DFT results

According to r2SCAN, CuCoSeCl (I212121) has a theoretical energy gap of 0.89 eV.

According to DD-RSH-CAM with spin-orbit coupling, K1 Rb1 Te1 (P4/nmm, #129) has a theoretical energy gap of 3.49 eV.

At the r2SCAN+rVV10 level, Cr1 S4 Tl3 (I-43m, #217) shows a theoretical energy gap of 0.00 eV.

According to GW (G₀W₀@r2SCAN), half-Heusler LiMgP (F-43m) (start: r²SCAN) has a theoretical energy gap of 2.74 eV. In experiments on LiMgP (F-43m), the band gap is 2.3 eV (cubic MgAgAs type (C1b, half-Heusler), powder, 300 K, UV-Vis diffuse reflectance).

According to HSE06, Pb2DyTaO6 (R3) (remark: 4f levels left out) has a theoretical energy gap of 4.06 eV.

At the PBE0@PBE level, MgCdZnS3 (P3m1) shows a theoretical energy gap of 3.54 eV.

At the HSE06 level, garnet-type Ca3Lu2Ge3O12 shows a theoretical energy gap of 5.16 eV.

According to PBE0, LiF (lithium fluoride) has a theoretical energy gap of 12.32 eV. Experiment gives LiF (Fm-3m) a band gap of 14.0 eV (rock-salt, approximate).

According to r2SCAN, As3 Ge1 Ta4 (Pmm2, #25) has a theoretical energy gap of 0.00 eV.

According to HSE06, Br1 Mo1 Te4 (P-1, #2) has a theoretical energy gap of 1.25 eV.

At the HSE06 level, Au1 Cs3 Sn4 (Pmmn, #59) shows a theoretical energy gap of 1.07 eV.

According to r2SCAN+rVV10, Ca7 Ga4 Zn4 (Imm2, #44) has a theoretical energy gap of 0.00 eV.

At the r2SCAN+rVV10 level, Nb1 P2 S6 V1 (C2, #5) shows a theoretical energy gap of 0.93 eV.

At the r2SCAN+rVV10 level, Cl2 I6 Mg3 Sn1 (P-3m1, #164) shows a theoretical energy gap of 2.72 eV.

At the HSE06 level, ScOBr (scandium oxybromide) (C2/m, #12) shows a theoretical energy gap of 4.68 eV.

At the r2SCAN level, Zn2H4C(CO3)2 (Cm, #8) shows a theoretical energy gap of 4.35 eV.